Computed values

[HSE06] NiPS (P213): computed E_gap = 0.00 eV
[HSE12s] Ca3GaO (Pm-3m): computed E_gap = 0.00 eV
[MS-PBEl] η-Cu2In (P63/mmc): DOS near E_F (about ±0.2 eV) = 0.168 states/eV per atom
[optB88-vdW] CdZnPbO4 (Imma): computed E_gap = 0.00 eV
[r2SCAN] CaFeAgP (P4/nmm): elastic stiffness C11 = 129 GPa, elastic stiffness C12 = 58.6 GPa, elastic stiffness C13 = 34.5 GPa, elastic stiffness C33 = 80.0 GPa, elastic stiffness C44 = 8.5 GPa, elastic stiffness C66 = 69.4 GPa
[r2SCAN+rVV10] 2H-WS2 (P63/mmc): average frequency weighted by the W partial VDOS = 177 1/cm, average frequency weighted by the S partial VDOS = 339 1/cm
[SCAN] Hf2TaMn3 (R-3m) (remark: doubtful: it includes the strain energy of another functional's geometry): formation energy from the elements = -0.13 eV per atom
[r2SCAN] V4ZnGaC2 (P-6m2): λ at the reflectance dip = 410 nm, dip reflectance = 46 %
[r2SCAN+SOC] LiNbF6 (R-3), holes (remark: The holes are so heavy that they may hop rather than move in bands, which the calculation assumes): 300 K Seebeck coefficient when doped to 1e+18 carriers per cubic centimeter = 881 μV K⁻¹, 300 K Seebeck coefficient when doped to 1e+19 carriers per cubic centimeter = 683 μV K⁻¹, 300 K Seebeck coefficient when doped to 1e+20 carriers per cubic centimeter = 484 μV K⁻¹, 300 K Seebeck coefficient when doped to 1e+21 carriers per cubic centimeter = 286 μV K⁻¹
[r2SCAN] Sr2MgAu3As4 (P-4m2): R(450 nm) = 38 %, R(550 nm) = 37 %, R(633 nm) = 40 %, R(650 nm) = 40 %
[r2SCAN with HSE06 band edges] NaAgZnF4 (Imma), vacant Ag site (Va_{Ag}), in the growth that favours it most (remark: further charges may be stable): formation energy E_f of the defect with charge 0 for a Fermi level at the top of the valence band = 0.39 eV, formation energy E_f of the defect with charge -1 for a Fermi level at the top of the valence band = 2.17 eV
[GW (G0W0 from PBEsol)] SnI2 (P3m1): computed direct gap E_g,dir = 2.549 eV; vs experiment: SnI2 (layered 2H-PbI2 type (1T) monolayer, P-3m1): band gap = 2.94 eV (monolayer, film, scanning tunnelling spectroscopy)
[PBEsol+DMFT] B19 TiPt (Pmma), +3% uniaxial strain along [010]: highest long-lived on-site d-electron moment in the paramagnetic (PM) phase = 0.243 μ_B, instantaneous d-shell moment (maximum over sites) = 1.618 μ_B, quasiparticle mass renormalisation = 1.222
[r2SCAN] MgMnMo2N4 (P2/c), at 300 K: lattice thermal conductivity (k_L) = 27 W/m·K, isotopically pure κ_ph = 30 W/m·K, lattice thermal conductivity κ_L for 100 nm grains = 19 W/m·K, lattice thermal diffusivity = 9.0 mm²/s, constant-volume volumetric heat capacity ρc_v = 2.97 MJ/(m³ K), heat-capacity-weighted mean anharmonic linewidth relative to frequency (%) = 0.56
[HSE06+D3] Li2MgCdP2 (P-4m2): formation energy from the elements = -0.74 eV per atom
[r2SCAN] ScRh8 (I4/mmm): product of resistivity and electron mean free path along the least favourable axis = 10.5 ×10⁻¹⁶ Ω m², current spin polarization = 8 %